Calculated properties

Crystal	Symmetry	Method	Remark	Result	lab value
cubic NbTc	Pm-3m	the RPA on formation and cohesion (on PBE's orbitals)	-	formation energy by the RPA -0.39 eV per atom; cohesive energy by the RPA 7.22 eV per atom	-
tetragonal Y2Ni2Sn	P4/mbm	the RPA on formation and cohesion (on PBEsol's orbitals)	from white Sn	formation energy by the RPA -0.63 eV per atom	-
orthorhombic LaRh2Al3	Cmcm	the RPA on formation and cohesion (on PBEsol's orbitals)	-	formation energy by the RPA -0.85 eV per atom	-
orthorhombic ScTcSi	Pnma	the RPA on formation and cohesion (on PBEsol's orbitals)	-	formation energy by the RPA -0.73 eV per atom; cohesive energy by the RPA 5.67 eV per atom	-
Pd2Ga	I4/mmm	the RPA on formation and cohesion (on PBEsol's orbitals)	-	formation energy by the RPA -0.61 eV per atom; cohesive energy by the RPA 3.85 eV per atom	Pd2Ga (Pnma): formation enthalpy = -193 kJ/mol (by high-temperature direct synthesis calorimetry)
cubic Cs2PoBr6	Fm-3m	the RPA on formation and cohesion (on PBEsol's orbitals)	-	formation energy by the RPA -1.31 eV per atom; cohesive energy by the RPA 2.37 eV per atom	-
rhombohedral SrSnN2	R-3m	the RPA on formation and cohesion (on PBE's orbitals)	-	formation energy by the RPA -0.38 eV per atom; cohesive energy by the RPA 3.94 eV per atom	-
beta-ZrSi	Cmcm	the RPA on formation and cohesion (on PBEsol's orbitals)	from hcp Zr	formation energy by the RPA -0.95 eV per atom	ZrSi (phase not stated): formation enthalpy = -35.4 kcal/mol, or -0.768 eV/atom (298 K)
CaBi2	Cmmm	the RPA on formation and cohesion (on PBEsol's orbitals)	-	formation energy by the RPA -0.54 eV per atom; cohesive energy by the RPA 2.72 eV per atom	-
hexagonal YPdIn	P-62m	the RPA on formation and cohesion (on PBEsol's orbitals)	from fcc In	formation energy by the RPA -0.89 eV per atom	-
Nb5GeB2	I4/mcm	the RPA on formation and cohesion (on PBEsol's orbitals)	-	formation energy by the RPA -0.69 eV per atom	-
tetragonal Nb3Si2	P4/mbm	the RPA on formation and cohesion (on PBEsol's orbitals)	-	formation energy by the RPA -0.67 eV per atom	-
zincblende BP	F-43m	the RPA on formation and cohesion (on PBE's orbitals)	-	formation energy by the RPA -0.51 eV per atom; cohesive energy by the RPA 4.96 eV per atom	formation enthalpy = -27.6 kcal/mol (cubic, 298 K), cohesive energy = 5.2 eV per atom (zincblende)
corundum-type In2S3	-	the RPA on formation and cohesion (on PBEsol's orbitals)	from fcc In	formation energy by the RPA -0.68 eV per atom	In2S3 (I41/amd): formation enthalpy = -355.8 kJ/mol (298 K)
hexagonal BaCdSn	P63/mmc	the RPA on formation and cohesion (on PBEsol's orbitals)	from white Sn	formation energy by the RPA -0.63 eV per atom	-
SrAs3	C2/m	the RPA on formation and cohesion (on PBEsol's orbitals)	-	formation energy by the RPA -0.69 eV per atom	-